MgCu2TiTe4 [I-42m, no. 121]
functional: PBEsol+SOC
calculated band gap Eg: 0.37 eV

SrGa2Te4 [I422, no. 97]
functional: hybrid DFT (HSE06)
calculated band gap Eg: 0.91 eV
measured: SrGa2Te4 (I4/mcm): band gap 0.93 eV (powder, 295 K, diffuse reflectance)

ScTiIrNi(1 1 0) surface [F-43m, no. 216], film 6.6 angstroms in thickness
functional: HISS+SOC
calculated band gap Eg: 0.00 eV

ScAl15Si8Se8 [C2]
functional: r²SCANh
calculated band gap Eg: 1.85 eV

Nb2W3 [R-3m, no. 166]
functional: AM05
calculated band gap Eg: 0.00 eV

TaxNb1−xON (x = 0.25) [P2_1/c, no. 14], random-alloy phase
functional: hybrid DFT (HSE06)
calculated band gap Eg: 2.80 eV

Ac4N2TeSeI2 [Cm, no. 8]
functional: hybrid DFT (HSE06)
calculated band gap Eg: 1.79 eV

BiMo2O7 [Pnma]
functional: r²SCAN+rVV10
calculated band gap Eg: 0.00 eV

tantalum iridium tetratelluride [Cm, no. 8]
functional: hybrid DFT (HSE06)
calculated band gap Eg: 0.00 eV

In2NpBr3F3 [Imm2, no. 44]
functional: hybrid DFT (HSE06)
calculated band gap Eg: 0.00 eV

CsVN2 [Fd-3m, no. 227]
functional: hybrid DFT (HSE06)
calculated band gap Eg: 1.29 eV

C6N6O3 [P2_1, no. 4], +2.25% (001) biaxial strain, out-of-plane dimension fixed
functional: r²SCANh
calculated band gap Eg: 3.65 eV

Cu2F3 [Imm2, no. 44]
functional: DFT (r2SCAN)
calculated band gap Eg: 0.00 eV

Ba2AlS4 [P2_1/m, no. 11]
functional: hybrid DFT (HSE06)
calculated band gap Eg: 0.00 eV

CaLaBiO [P4/nmm, no. 129]
functional: hybrid DFT (HSE06)
calculated band gap Eg: 0.00 eV

Gd2Zn2SbAsO2 [P4mm, no. 99]
functional: DFT (r2SCAN)
calculated band gap Eg: 0.83 eV